Computed values

Q: What does DFT-HSE06 give for orthorhombic AuBaLaSTe₂ (space group Cmcm)?
A: The calculated smallest valence-to-conduction band separation at the same k-point is 1.71 eV, the calculated fundamental gap including spin–orbit effects is 1.32 eV and the calculated spin-orbit-corrected direct band-gap energy is 1.58 eV.

Task: estimate the r2SCAN0 result for KPb2Cl5 (space group P21/c) (on the r2SCAN+rVV10 structure) (remark: it relaxed far from the starting structure).
Answer: calculated smallest valence-to-conduction band separation at the same k-point 5.72 eV
Experimentally, it has a band gap of 4.79 eV (monoclinic).

Task: estimate the DFT-HSE06 result for orthorhombic PoTe₅Y₄ (space group Pmc2₁).
Answer: calculated smallest valence-to-conduction band separation at the same k-point 0.55 eV

Q: What does DFT-HSE06 give for Cd2GeSe4 (space group I-4)?
A: The calculated smallest valence-to-conduction band separation at the same k-point is 1.91 eV, the calculated fundamental gap including spin–orbit effects is 1.78 eV and the calculated spin-orbit-corrected direct band-gap energy is 1.78 eV.

Q: What does DFT-HSE06 give for tetragonal AsGd₂O₅ (space group P4/n)?
A: The calculated smallest valence-to-conduction band separation at the same k-point is 4.37 eV.

Q: What does DFT-HSE06 give for C8H16CuN8Ni (space group P-1)?
A: The calculated smallest valence-to-conduction band separation at the same k-point is 4.20 eV.

Task: estimate the GW (G0W0 from r2SCAN) result for rock-salt lead telluride (space group Fm3̄m).
Answer: calculated smallest valence-to-conduction band separation at the same k-point 1.24 eV, renormalisation factor Z at the valence-band maximum 0.77, quasiparticle weight at the conduction band minimum 0.79, calculated fundamental gap including spin–orbit effects 0.30 eV and calculated spin-orbit-corrected direct band-gap energy 0.30 eV
Experiment gives it a smallest direct gap of 0.32 eV (rocksalt, 300 K, direct) and a band gap of 0.29 eV (NaCl type, at L).

Q: What does r2SCANh give for cobalt triantimonide skutterudite (r²SCAN-relaxed geometry)?
A: The calculated smallest valence-to-conduction band separation at the same k-point is 0.84 eV.
As measured, CoSb3 (Im-3) has a band gap of 0.23 eV (skutterudite).

Q: What does DFT-HSE06 give for monoclinic Ac₂O₆PuRb₃ (space group C2/m)?
A: The calculated smallest valence-to-conduction band separation at the same k-point is 2.18 eV.

Task: estimate the DFT-HSE06 result for cubic Br₆Fr₂Np (space group Fm3̄m).
Answer: calculated smallest valence-to-conduction band separation at the same k-point 3.30 eV

Task: estimate the DFT-HSE06 result for monoclinic F₈KNa₂Pb (space group P2/m).
Answer: calculated smallest valence-to-conduction band separation at the same k-point 4.45 eV and calculated fundamental gap including spin–orbit effects 4.43 eV

Task: estimate the r2SCAN+rVV10 result for rhombohedral AgCl₆Na₂Sb (space group R3).
Answer: calculated smallest valence-to-conduction band separation at the same k-point 3.20 eV and calculated fundamental gap including spin–orbit effects 2.62 eV

Q: What does DFT-HSE06 give for monoclinic CuMo₂O₈Tm (space group C2/c) (remark: 4f levels left out)?
A: The calculated smallest valence-to-conduction band separation at the same k-point is 1.42 eV.

Q: What does DFT-HSE06 give for monoclinic Li₂OS₂Ti (space group P2₁/c)?
A: The calculated smallest valence-to-conduction band separation at the same k-point is 3.44 eV and the calculated fundamental gap including spin–orbit effects is 3.32 eV.

Task: estimate the DFT-HSE06 result for tetragonal BaNSbSr₂ (space group P4/mmm).
Answer: calculated smallest valence-to-conduction band separation at the same k-point 0.40 eV, calculated fundamental gap including spin–orbit effects 0.38 eV and calculated spin-orbit-corrected direct band-gap energy 0.38 eV

Q: What does DFT-HSE06 give for tetragonal HfO₈Ra₂Si₂ (space group P4bm)?
A: The calculated smallest valence-to-conduction band separation at the same k-point is 5.99 eV and the calculated fundamental gap including spin–orbit effects is 5.79 eV.

Q: What does DFT-HSE06 give for monoclinic Cd₃F₂H₆O₆Pt (space group C2/m)?
A: The calculated smallest valence-to-conduction band separation at the same k-point is 3.34 eV and the calculated fundamental gap including spin–orbit effects is 3.09 eV.

Task: estimate the DFT-HSE06 result for orthorhombic CuNiRhS₄ (space group Imma).
Answer: calculated smallest valence-to-conduction band separation at the same k-point 0.55 eV, calculated fundamental gap including spin–orbit effects 0.08 eV and calculated spin-orbit-corrected direct band-gap energy 0.53 eV

Q: What does DFT-r2SCAN give for tetragonal Br₂Cu₃O₄Sr₂ (space group I4/mmm)?
A: The calculated smallest valence-to-conduction band separation at the same k-point is 1.19 eV.

Task: estimate the GW (G0W0 from r2SCAN) result for monoclinic In₂O₇Ti₂ (space group C2/m).
Answer: calculated smallest valence-to-conduction band separation at the same k-point 5.22 eV, renormalisation factor Z at the valence-band maximum 0.75, quasiparticle weight at the conduction band minimum 0.80, calculated fundamental gap including spin–orbit effects 5.22 eV and calculated spin-orbit-corrected direct band-gap energy 5.22 eV

Q: What does DFT-r2SCAN give for TmMoO4Cl (space group C2/m) (remark: 4f levels left out)?
A: The calculated smallest valence-to-conduction band separation at the same k-point is 3.23 eV.

Q: What does DFT-HSE06 give for C14H14Cl4O (space group P-1)?
A: The calculated smallest valence-to-conduction band separation at the same k-point is 5.05 eV and the calculated fundamental gap including spin–orbit effects is 4.99 eV.

Task: estimate the DFT-HSE06 result for orthorhombic LiRb₂S₄V (space group Fddd).
Answer: calculated smallest valence-to-conduction band separation at the same k-point 2.58 eV and calculated fundamental gap including spin–orbit effects 2.58 eV

Task: estimate the r2SCAN+rVV10 result for monoclinic FeSe₂V (space group P2₁/c).
Answer: calculated smallest valence-to-conduction band separation at the same k-point 0.22 eV

Q: What does DFT-HSE06 give for delta-GaSe (space group P63mc)?
A: The calculated smallest valence-to-conduction band separation at the same k-point is 1.87 eV and the calculated fundamental gap including spin–orbit effects is 1.85 eV.
Experiment gives GaSe (P63mc) a band gap of 2.3 eV (film, 3 layers, 77 K, scanning tunnelling spectroscopy).

Task: estimate the DFT-HSE06 result for rhombohedral CoCr₃Mg₂S₈ (space group R3̄m).
Answer: calculated smallest valence-to-conduction band separation at the same k-point 2.26 eV

Task: estimate the r2SCAN+U result for trigonal MnNpO₆Rb (space group P312).
Answer: calculated smallest valence-to-conduction band separation at the same k-point 1.30 eV and calculated fundamental gap including spin–orbit effects 0.95 eV

Task: estimate the r2SCAN+rVV10 result for orthorhombic Mg₃O₂S (space group Cmcm).
Answer: calculated smallest valence-to-conduction band separation at the same k-point 3.41 eV

Q: What does DFT-HSE06 give for CdInSbTe (space group R3m)?
A: The calculated smallest valence-to-conduction band separation at the same k-point is 0.73 eV.

Task: estimate the DFT-HSE06 result for monoclinic C₄H₁₄CoN₂O₆P₂ (space group C2/c).
Answer: calculated smallest valence-to-conduction band separation at the same k-point 5.35 eV

Task: estimate the rev-vdW-DF2 result for defect chalcopyrite ZnGa2S4 (space group I-4).
Answer: calculated smallest valence-to-conduction band separation at the same k-point 2.22 eV

Task: estimate the DFT-HSE06 result for K2UNp2S6 (space group C2/m).
Answer: calculated smallest valence-to-conduction band separation at the same k-point 2.16 eV